DFT results

NbMoSeTe3 (P3m1), +3% (0001) biaxial strain, out-of-plane dimension fixed by DFT (LDA) => electronic DOS in a window of about ±0.2 eV centered on the Fermi energy 0.626 states/eV per atom, maximum atom-resolved spin moment 0.000 Bohr magnetons
Ba3IrO5 (P4bm) by DFT-r2SCAN => mean atomic volume 18 Å^3/atom
CaRu2P2 (I4/mmm) by PBEsol+SOC => electronic DOS in a window of about ±0.2 eV centered on the Fermi energy 0.280 states/eV per atom
Sc5Mg4 (P6_3/mcm) by DFT-r2SCAN => ħω_p (intraband, unscreened) 2.57 eV, lowest of the three principal unscreened plasma energies 2.50 eV, lowest plasmon excitation energy 11.91 eV, −ε′/ε″ (633 nm) 0.17, solar-weighted absorptance of an optically thick sample 43 %, visible transmittance T_vis at a film thickness of 10 nm 31 %
KCuHfS3 (Cmcm), at 300 kelvin by DFT-r2SCAN => frequency ω at which the normalized cumulative κL reaches 50% 58 cm^-1, frequency ω at which the normalized cumulative κL reaches 90% 119 cm^-1
Mg5InAl (C2/c) by DFT-r2SCAN => absolute value of the nuclear quadrupole coupling constant of aluminum 10.0 MHz, position of the highest-frequency peak in the aluminum NQR spectrum 2.98 MHz
ordered CdTe0.5Se0.5 (P-4m2) by r2SCAN and r2SCAN+rVV10 (remark: signs depend on the cell's orientation) => Pockels tensor component r51 -4.61 pm/V, Pockels tensor component r13 -4.48 pm/V
TaMoO4 (I41md) by r2SCAN+U and HSE06 => elastic tensor component C11 589 GPa, elastic tensor component C12 43.6 GPa, elastic tensor component C13 186 GPa, elastic tensor component C33 265 GPa, elastic tensor component C44 92.0 GPa, elastic tensor component C66 39.9 GPa
BaCuPF (P4/nmm) by HISS => elastic stiffness constant C33 94.31 GPa, elastic stiffness constant C44 44.26 GPa, Poisson's ratio (Voigt–Reuss–Hill average) 0.274, longitudinal wave speed cL in a polycrystal 4.586 km s⁻¹, aggregate shear-wave velocity VS 2.561 km s⁻¹, θD from elastic constants 316.2 K
Na2SO3 (sodium sulphite) (P-3) by DFT-r2SCAN => S 3p electron count per atom (filled states) 2.1, VBM-referenced center of mass of the occupied S 3p partial DOS -5.34 eV, O 2p electron count per atom (filled states) 5.0, VBM-referenced center of mass of the occupied O 2p partial DOS -3.35 eV
Ba5Sr2In5 (R-3m) by DFT-r2SCAN => lightness in the CIE L*a*b* color space 78, color coordinate a* 1, CIELAB yellow-blue coordinate b* 11, colour coordinate C* (CIELAB) 11
Ca2TiO4 (P2_1/c) by DFT-HSE06 => calculated band gap 6.0 eV
Rb2KGaCl6 (P-3m1) by r2SCAN + spin-orbit coupling => electronic band gap at the r2SCAN+SOC level 3.95 eV
MgSnO3 (magnesium metastannate) (Cmcm) by SCAN => 50th-percentile optical transition energy 9.673 eV
Cu2PdSnS4 (I-42m) by DFT-r2SCAN => calculated electronic band gap Eg with SOC included 0.00 eV
ScRhZn (Cmcm) by DFT-r2SCAN => width of the energy range where the principal components of Re ε differ in sign 0.00 eV, interband ε2 averaged over 800–2500 nm 32
TaRu6In5 (Cmmm) by DFT-r2SCAN => elastic tensor component C11 332 GPa, elastic tensor component C12 116 GPa, elastic tensor component C13 146 GPa, elastic tensor component C22 328 GPa, elastic tensor component C23 141 GPa, elastic tensor component C33 295 GPa
In2O3 (Pnma) by r2SCAN + spin-orbit coupling (remark: The undoped crystal's own electrons and holes change the coefficient by 10 μV/K or more up to 10¹⁸ per cm³ at 600 K and up to 10¹⁹ at 900 K, and the second set's often at heavier doping and lower temperature too. Those values, of which some even have their sign reversed, hang on the gap, and on giving electrons and holes the same relaxation time. r2SCAN usually makes a gap too narrow. HSE06 gives these bands a gap of 1.68 eV) => Sa (undoped, 600 K) -626 μV K⁻¹, Sa (undoped, 900 K) -412 μV K⁻¹, intrinsic b-axis thermopower at 600 K -678 μV K⁻¹, intrinsic b-axis thermopower at 900 K -435 μV K⁻¹, Seebeck tensor component Scc at 600 K without doping -685 μV K⁻¹, Seebeck tensor component Scc at 900 K without doping -440 μV K⁻¹
MnSi2Bi (C2/m) by r2SCAN+rVV10 => calculated density 7.56 g cm⁻³, ΔE vs. competing phases 61 meV per atom, cohesive energy 4.05 eV atom⁻¹, N(EF) 0.19 per eV per atom
Co2Ni2Pt7 (P-1) by DFT-r2SCAN => η of the EFG at Co 1, absolute value of the nuclear quadrupole coupling constant of cobalt 30.5 MHz, position of the highest-frequency peak in the cobalt NQR spectrum 5.83 MHz, Vzz at the Ni nucleus 2.90 ×10²¹ V/m², η of the EFG at Ni 0.37
La3CuAl3Ge2 (P-62m) by DFT-r2SCAN => plasma frequency 2.79 eV, rms electron group velocity at EF 3.81 ×10⁵ m/s, ρ0 × λ 25.2 ×10⁻¹⁶ Ω m², minimum plasma energy ħω_p 2.37 eV, maximum Drude plasma frequency 2.97 eV, ρλ product along the best axis 22.4 ×10⁻¹⁶ Ω m²
ordered Cd0.5Zn0.5Te (Cm) by DFT-HSE06 => calculated band gap 1.8 eV
Ta2Tc (I4/mmm) by DFT-r2SCAN => imaginary part of the dielectric constant due to interband transitions at 0.5 eV 45, imaginary part of the dielectric constant due to interband transitions at 0.75 eV 29, imaginary part of the dielectric constant due to interband transitions at 1 eV 19, imaginary part of the dielectric constant due to interband transitions at 1.25 eV 16, imaginary part of the dielectric constant due to interband transitions at 1.5 eV 17, imaginary part of the dielectric constant due to interband transitions at 2 eV 31
Bi5Ir2O12 (C2/m) by DFT-r2SCAN => Pugh ratio (K/G) 2.51, longitudinal sound velocity 4.34 km s⁻¹, vt 2.22 km s⁻¹, average speed of sound 2.48 km s⁻¹, Debye temperature 303 K, theoretical minimum κL 0.82 W m-1 K-1
Mg6NiFeO8 (Pmmm) by r2SCAN+U and HSE06 => ε_inf 3.51, ε_ionic 7.03, RI 1.87, refractive index anisotropy (Δn) 0.008, R (below Eg) 0.092, αe 16.3 Å³ per formula unit
Si (silicon) (Cm) by DFT-r2SCAN => mean atomic volume 21 Å^3/atom [experiment: Si (Fd-3m): volume 20.02 Å³/atom (diffraction)]
Ba2MgBiAs (Cmc21), at 300 K by r2SCAN+rVV10 => κph 2.0 W m-1 K-1, isotopically pure lattice thermal conductivity 2.0 W m-1 K-1, lattice thermal conductivity at a grain size of 100 nm 1.4 W m-1 K-1, lattice thermal diffusivity (D_lat) 1.8 mm²/s, CV per unit volume 1.12 MJ/(m³ K), anharmonic phonon line width in % of frequency (heat-capacity-weighted average) 1.4
K2TcI6 (potassium hexaiodotechnetate(IV)) (P2_1/c) by r2SCAN+rVV10 => shear modulus μ 5.4 GPa, elastic modulus 14.3 GPa, ν 0.34, calculated density 4.53 g cm⁻³, bulk modulus under hydrostatic loading 14.4 GPa, Ranganathan–Ostoja-Starzewski anisotropy index 1.3
Ba2ScGaSe5 (Cmc2_1) by r2SCAN+rVV10 => Pugh ratio (K/G) 1.88, longitudinal sound velocity 3.76 km s⁻¹, vt 2.10 km s⁻¹, average speed of sound 2.34 km s⁻¹, Debye temperature 229 K, theoretical minimum κL 0.48 W m-1 K-1
RbRhNp2S4 (Cmcm) by DFT-r2SCAN => mean Bader charge on rubidium atoms 0.81 e, mean Bader charge on rhodium atoms 0.02 e, mean Bader charge on neptunium atoms 1.84 e, mean Bader charge on sulfur atoms -1.13 e
ZnMn2GaO6 (P1), at 300 kelvin by r2SCAN+U => cutoff frequency for 50% of the phonon heat transport in 100 nm grains 92 cm^-1, cutoff frequency for 90% of the phonon heat transport in 100 nm grains 237 cm^-1
Sc2ZrTe4 (C2/m) by HSE06 with spin-orbit coupling => ΔkW of the Weyl points nearest EF (HSE06) 0.00 Å⁻¹, common logarithm of the number of conduction electrons per cubic centimetre at 300 K at the HSE06 level 20.26